Computed values

[r²SCAN] Co9 Si2 Tb1 (I4_1/amd, tetragonal): mean atomic volume = 12.2 Å³/atom
[rev-vdW-DF2] Ge1 P1 (R-3m, rhombohedral): mean atomic volume = 21.8 Å³/atom [experiment: Ge1 P1 (C2/m): volume 20.75 Å³/atom (90 K, diffraction)]